[PBEsol] Sr3PbF8 [Pm-3m]: mean electronic relative permittivity = 2.550, mean linear thermal expansion coefficient at 300 K = 18.82 10⁻⁶/K, mean Grüneisen parameter at 300 K = 1.803, heat capacity at constant pressure at 300 K = 283.1 J/(mol K), entropy at 298.15 K = 353.2 J/(mol K), long-wavelength refractive index (mean over directions) = 1.597
[PBEsol] cubic lithium iodide (LiI): mean electronic relative permittivity = 4.349, mean linear thermal expansion coefficient at 300 K = 45.88 10⁻⁶/K, mean Grüneisen parameter at 300 K = 2.026, heat capacity at constant pressure at 300 K = 51.80 J/(mol K), entropy at 298.15 K = 83.00 J/(mol K), long-wavelength refractive index (mean over directions) = 2.085 [lab value: electronic permittivity = 3.8, linear thermal expansion coefficient = 59.4 10⁻⁶/K (293 K), Grüneisen parameter = 2.19 (NaCl structure, from thermal data), heat capacity = 11.97 cal/(mol K) (298 K), standard entropy = 86.78 J/(mol K) (298.15 K), refractive index = 1.955 (NaCl type, at 589 nm, 291 K)]
[PBEsol] cubic ordered RbI0.25Cl0.75 [Pm-3m, no. 221]: mean electronic relative permittivity = 2.496, mean linear thermal expansion coefficient at 300 K = 46.18 10⁻⁶/K, mean Grüneisen parameter at 300 K = 1.891, heat capacity at constant pressure at 300 K = 53.14 J/(mol K), entropy at 298.15 K = 105.94 J/(mol K), long-wavelength refractive index (mean over directions) = 1.580
[PBEsol] magnesium monoxide (MgO): mean electronic relative permittivity = 3.164, mean linear thermal expansion coefficient at 300 K = 10.73 10⁻⁶/K, mean Grüneisen parameter at 300 K = 1.570, heat capacity at constant pressure at 300 K = 37.70 J/(mol K), entropy at 298.15 K = 27.48 J/(mol K), long-wavelength refractive index (mean over directions) = 1.779 [lab value: electronic permittivity = 2.95 (NaCl type, infrared reflectivity oscillator fit), linear thermal expansion coefficient = 10.8 10⁻⁶/K (295 K, compiled room-temperature measurements), Grüneisen parameter = 1.59 (298 K), heat capacity = 37.2 J/(mol K) (298 K, microcrystal), standard entropy = 6.4 cal/(mol K) (298 K, low-temperature heat capacity), refractive index = 1.735 (at 589 nm)]